{"compound": "Bi1 Br1 Cd1", "space_group": "Cm, no. 8", "method": "r2SCAN + SOC", "r2SCAN gap with the coupling [eV]": 0.27}
{"compound": "Li2 O3 Sr2", "space_group": "I4/mmm, no. 139", "method": "r2SCAN meta-GGA", "density [g/cm³]": 3.88, "energy above competing phases [meV/atom]": 178, "cohesive energy [eV/atom]": 4.55}
{"compound": "ordered Mg0.75Zn0.25Te", "space_group": "P-43m, no. 215", "method": "r2SCAN+rVV10", "bulk over shear modulus": 2.75, "longitudinal sound speed [km/s]": 3.83, "transverse sound speed [km/s]": 1.89, "mean sound speed [km/s]": 2.13, "Debye temperature [K]": 199, "minimum lattice thermal conductivity [W/(m K)]": 0.42}
{"compound": "wurtzite beryllium oxide", "space_group": "P63mc, no. 186", "system": "oxygen vacancy next to the oxygen vacancy (V_O–V_O)", "method": "r2SCAN meta-GGA", "remark": "v_O–v_O(-4) may not be converged", "metastable transition level above valence band (-3/-4) [eV]": 7.82}
{"compound": "La1 Ni1 O4 Sr1", "space_group": "I4mm, no. 107", "system": "tin replacing nickel (Sn_Ni), on 1 of 5 sublattice sites", "method": "HSE06 hybrid DFT", "density of states within about 0.4 eV of the Fermi level [states/eV per atom]": 0.028, "spin polarisation near the Fermi level [%]": 100, "net spin moment of the cell [μB]": 5, "largest spin moment on one atom [μB]": 1.257}
{"compound": "La3Th4Ga3", "space_group": "P21/m", "method": "r2SCAN meta-GGA", "volume [Å³/atom]": 29.6}
{"compound": "O7 P2 Pb1 Rb2", "space_group": "C2/c, no. 15", "method": "r2SCAN meta-GGA", "hole mass (at 21° from a) [m_e]": 1.7, "hole mass (at 5° from [101]) [m_e]": 4.0, "hole mass (along b) [m_e]": 4.9}
{"compound": "Bi2 K3 Te6 Y1", "space_group": "C2/m, no. 12", "method": "r2SCAN+rVV10", "mean electron effective mass [m_e]": 0.45}
{"compound": "Al2 B2 F2 O6 Sn1", "space_group": "I41/amd, no. 141", "system": "tin vacancy (V_Sn), under the most favorable growth conditions for the defect", "method": "r2SCAN with HSE06 band edges", "remark": "further charges may be stable", "formation energy with Fermi level in mid gap [eV]": 2.46}
{"compound": "Mo1 O6 Sr3", "space_group": "P21/c, no. 14", "method": "HSE06 hybrid DFT", "calculated least direct gap [eV]": 3.75}
{"compound": "Al4 Cu1 O8 Zn1", "space_group": "F-43m, no. 216", "system": "8 GPa", "method": "r2SCAN meta-GGA", "lattice constant a [Å]": 7.984, "density [g/cm³]": 4.762, "mean distance to the nearest neighbour [Å]": 1.894, "shortest distance from Cu to its first shell of neighbours [Å]": 1.924, "longest distance from Cu to its first shell of neighbours [Å]": 1.924, "change in volume [%]": -3.452}
{"compound": "Al1 O3 Sr1", "space_group": "Pm-3m, no. 221", "system": "under +1.5% shear between [110] and [001]", "method": "r2SCAN meta-GGA", "calculated band gap [eV]": 0.00}
{"compound": "chalcopyrite CuAlSe2", "space_group": "I-42d", "method": "HSE06+D3", "volume [Å³/atom]": 21.0, "experimental value": "volume = 21.54 Å³/atom (diffraction)"}
{"compound": "In1 Mg1 Pt1(110) slab", "space_group": "F-43m, no. 216", "system": "d_slab = 6.7 Å", "method": "DFT (PBEsol)", "work function [eV]": 3.99}
{"compound": "Gd1 Li1 Mg2", "space_group": "I4/mmm, no. 139", "method": "PBEsol+SOC", "density of states within about 0.4 eV of the Fermi level [states/eV per atom]": 1.368, "largest spin moment on one atom [μB]": 6.919, "largest orbital moment on one atom, in size [μB]": 0.107}
{"compound": "Au4 In2 Sb1 Sn1", "space_group": "Fmmm, no. 69", "method": "r2SCAN meta-GGA", "electrons per atom (filled shells, Sn 5s)": 1.7, "band centre from the Fermi level (filled shells, Sn 5s) [eV]": -7.10, "electrons per atom (filled shells, Sn 5p)": 2.5, "band centre from the Fermi level (filled shells, Sn 5p) [eV]": -3.48, "electrons per atom (filled shells, Sb 5s)": 1.8, "band centre from the Fermi level (filled shells, Sb 5s) [eV]": -9.24}